Calculated properties

| Crystal | Space group | Case | Method | Calculated band gap [eV] | lab value |
|---|---|---|---|---|---|
| half-Heusler ScNiSb | F-43m | +2.25% biaxial strain in the (001) plane | GW (G0W0 from PBE) | 0.49 | unstrained ScNiSb (F-43m): band gap = 0.38 eV (Arrhenius fit of resistivity) |